V₂NbTa₂N₅ (P3m1) by PBEsol+DMFT → coefficient of the T-linear term in the electronic heat capacity 1.62 mJ/(mol K²)
C15 Co₂Y, biaxially strained by +1.6% in the (111) plane, cell otherwise fixed by PBEsol+DMFT → coefficient of the T-linear term in the electronic heat capacity 13.026 mJ/(mol K²); vs experimental value: unstrained Co2Y (Fd-3m): Sommerfeld coefficient 36.3 mJ/(mol K²)